Simulation summary

r²SCAN0 predicts that triclinic Sr7LuZr8(BO3)16 [P1] has an average volume per atom of 11.9 Å³/atom. r²SCAN+rVV10 predicts that C12H12N4S2 [P21/c] has an average volume per atom of 10.2 Å³/atom. In experiments on C12H12N4S2 (P21/c), the volume is 11.11 Å³/atom (293 K, diffraction). r2SCAN gives orthorhombic Mg6Ag5Au [Cmmm] an average volume per atom of 17.9 Å³/atom. PBEsol gives sulvanite-type Cu3VTe4 [P-43m] an average volume per atom of 24.4 Å³/atom. r²SCAN+U+rVV10 predicts that orthorhombic Tl2MnBr3Cl [Immm] has an average volume per atom of 30.5 Å³/atom. r²SCAN+rVV10 predicts that orthorhombic Sn3SbTe2 [Pnma] has an average volume per atom of 30.3 Å³/atom. PBEsol predicts that triclinic La4Se3S3 [P-1] ((2,2) superlattice) has an average volume per atom of 27.6 Å³/atom. r2SCAN predicts that tetragonal TaV2Ru3 [P4/mmm] has an average volume per atom of 14.2 Å³/atom. r²SCAN+rVV10 gives In3Se [R-3m] an average volume per atom of 26.1 Å³/atom. r2SCAN predicts that tetragonal Cs2SnF4 [I4/mmm] has an average volume per atom of 23.8 Å³/atom. LAK gives TiTaNiAu [P4mm] an average volume per atom of 16.1 Å³/atom. r2SCAN predicts that ZrMoGe [Pnma] (no spin) has an average volume per atom of 17.5 Å³/atom. PBEsol predicts that cubic Cd3GeN [Pm-3m] has an average volume per atom of 18.5 Å³/atom. HSE06 gives orthorhombic LaLu3Se4F4 [Imm2] an average volume per atom of 22.5 Å³/atom. r²SCAN+rVV10 predicts that Bi2HfO4Se [P21/c] has an average volume per atom of 15.7 Å³/atom. rev-vdW-DF2 gives monoclinic Pt2Zr2MoWS12 [C2] an average volume per atom of 20.2 Å³/atom.